Calculated properties

Calculations on UAuCsTe3 [Cmcm, orthorhombic] with r2SCAN+rVV10 yield a mean atomic volume of 35.1 A^3/atom.
Calculations on Mg3Cu3P4 [P-43m] with r2SCAN yield a mean atomic volume of 17.7 A^3/atom.
Calculations on GaScLa2O6 [P21/c, monoclinic] with r2SCAN yield a mean atomic volume of 12.6 A^3/atom.
With r2SCAN, we obtain for CuPd5Ti2 [I4/mmm, tetragonal] a mean atomic volume of 14.6 A^3/atom.
With PET-OMAD-S (machine-learned potential), we obtain for Sc3Rh2Pt [P4/mmm] (-2% biaxial strain in the (001) plane) a mean atomic volume of 16.4 A^3/atom.
Calculations on InNaSe2 [P-3m1, trigonal] with PET-OMAD-S (machine-learned potential) yield a mean atomic volume of 24.0 A^3/atom. Experimentally, InNaSe2 (R-3m) has a volume of 23.79 Å³/atom (diffraction).
Calculations on CuNi [Pnma, orthorhombic] with r2SCAN yield a mean atomic volume of 10.9 A^3/atom.
With r2SCAN, we obtain for AlPtPdMg [F-43m, cubic] a mean atomic volume of 14.8 A^3/atom.